Simulation summary

When Zn3HgS4 [P-43m] is calculated with PBEsol, the shear modulus (Hill average) is 27.55 GPa, the Young's modulus (Hill average) is 73.59 GPa, the highest zone-centre vibration of the computed cell is 316.0 cm⁻¹, the energy of mixing from ZnS and HgS in the F-43m structure is 16.21 meV/atom, the Poisson's ratio (Hill average) is 0.335 and the longitudinal speed of sound in a polycrystal is 4.583 km/s.
We ran PBEsol on half-Heusler HfPtGe [F-43m] (+2% biaxial strain in the (110) plane) and found that its shear modulus (Hill average) is 62.24 GPa, its Young's modulus (Hill average) is 163.8 GPa, its energy relative to the unstrained cell is 11.51 meV/atom, its mean in-plane stress, positive in tension is 5.051 GPa and its Poisson's ratio (Hill average) is 0.316.
We ran PET-OMAD-S (machine-learned potential) on Si2P2O [Cmc21] and found that its shear modulus (Hill average) is 36.32 GPa, its Young's modulus (Hill average) is 79.27 GPa, its Poisson's ratio (Hill average) is 0.091, its longitudinal speed of sound in a polycrystal is 5.737 km/s, its transverse speed of sound in a polycrystal is 3.847 km/s and its elastic Debye temperature is 476.1 K.
We ran MACE-MPA-0 (machine-learned potential) on Cr6RuIrN2 [P4/mmm] and found that its shear modulus (Hill average) is 109.2 GPa, its Young's modulus (Hill average) is 285.0 GPa, its elastic constant C11 is 432.0 GPa, its elastic constant C12 is 150.4 GPa, its elastic constant C13 is 149.0 GPa and its elastic constant C33 is 431.9 GPa.
When KSnP [P63mc] is calculated with PET-OMAD-S (machine-learned potential), the shear modulus (Hill average) is 17.40 GPa, the Young's modulus (Hill average) is 43.73 GPa, the elastic constant C11 is 56.25 GPa, the elastic constant C12 is 20.48 GPa, the elastic constant C13 is 16.86 GPa and the elastic constant C33 is 49.33 GPa.
When ScGaAl2N4 [P-42m] (+1.2% biaxial strain in the (001) plane) is calculated with PBEsol, the shear modulus (Hill average) is 76.35 GPa, the Young's modulus (Hill average) is 199.9 GPa, the elastic constant C11 is 242.7 GPa, the elastic constant C12 is 134.1 GPa and the elastic constant C13 is 149.0 GPa.
We ran PET-OMat-S+D3(BJ) (machine-learned potential) on InAl2SbAs2 [I-4m2] and found that its shear modulus (Hill average) is 29.93 GPa, its Young's modulus (Hill average) is 76.98 GPa, its elastic constant C11 is 107.3 GPa, its elastic constant C12 is 26.40 GPa, its elastic constant C13 is 46.84 GPa and its elastic constant C33 is 85.45 GPa.
When WP [I41md] is calculated with PET-OMAD-S (machine-learned potential), the shear modulus (Hill average) is 97.81 GPa, the Young's modulus (Hill average) is 259.2 GPa, the elastic constant C11 is 367.3 GPa, the elastic constant C12 is 222.8 GPa, the elastic constant C13 is 187.6 GPa and the elastic constant C33 is 310.9 GPa.
When CoAg [P-3m1] is calculated with EAM (force field), the shear modulus (Hill average) is 47.11 GPa, the Young's modulus (Hill average) is 127.2 GPa, the elastic constant C11 is 211.1 GPa, the elastic constant C12 is 120.9 GPa, the elastic constant C13 is 94.59 GPa and the elastic constant C33 is 227.9 GPa.
When tetragonal PbTiO3 [P4mm] is calculated with PBEsol, the shear modulus (Hill average) is 41.70 GPa, the Young's modulus (Hill average) is 105.0 GPa, the elastic constant C11 is 240.6 GPa, the elastic constant C12 is 103.4 GPa and the elastic constant C13 is 72.54 GPa. Experiment gives PbTiO3 (P4mm) a Young's modulus of 81 GPa (298 K), a C11 of 235 GPa (single crystal, Brillouin scattering), a C12 of 97 GPa (perovskite, 300 K, Brillouin scattering) and a C13 of 70 GPa (tetragonal).
We ran PBEsol on CdO [Fm-3m] and found that its shear modulus (Hill average) is 49.02 GPa, its Young's modulus (Hill average) is 132.3 GPa, its elastic constant C11 is 217.2 GPa, its elastic constant C12 is 110.6 GPa, its elastic constant C44 is 46.37 GPa and its Poisson's ratio (Hill average) is 0.349.
When ScInAlN3 [P3m1] is calculated with PET-OMat-S (machine-learned potential), the shear modulus (Hill average) is 109.9 GPa, the Young's modulus (Hill average) is 276.9 GPa, the elastic constant C11 is 359.4 GPa, the elastic constant C12 is 131.0 GPa, the elastic constant C13 is 85.07 GPa and the elastic constant C33 is 406.6 GPa.
When NaYS2 [R-3m] is calculated with PBEsol, the shear modulus (Hill average) is 31.86 GPa, the Young's modulus (Hill average) is 78.56 GPa, the elastic constant C11 is 111.5 GPa, the elastic constant C12 is 29.33 GPa and the elastic constant C13 is 25.53 GPa.
When CaF2 [Fm-3m] (at 8 GPa) is calculated with PBE, the shear modulus (Hill average) is 45.41 GPa, the Young's modulus (Hill average) is 120.1 GPa, the elastic constant C11 is 195.1 GPa, the elastic constant C12 is 71.83 GPa and the elastic constant C44 is 36.94 GPa. In the lab, CaF2 (Fm-3m) at ambient pressure shows a Young's modulus of 110 GPa, a C11 of 164.4 GPa (single crystal, 293 K, ultrasonic) and a C44 of 33.8 GPa (single crystal, 295.5 K). In the lab, CaF2 (cubic, Fm-3m) at ambient pressure shows a C12 of 46 GPa (single crystal, 298 K). In the lab, CaF2 (fluorite, Fm-3m) at ambient pressure shows a shear modulus of 44.4 GPa.
When K2Te [Fm-3m] (at 4.5 GPa) is calculated with PBEsol, the shear modulus (Hill average) is 4.82 GPa, the Young's modulus (Hill average) is 13.78 GPa, the elastic constant C11 is 39.60 GPa, the elastic constant C12 is 29.14 GPa and the elastic constant C44 is 4.57 GPa.
When xenotime-type ScAsO4 is calculated with PBEsol, the shear modulus (Hill average) is 71.97 GPa, the Young's modulus (Hill average) is 187.2 GPa, the elastic constant C11 is 255.8 GPa, the elastic constant C12 is 60.00 GPa and the elastic constant C13 is 114.5 GPa.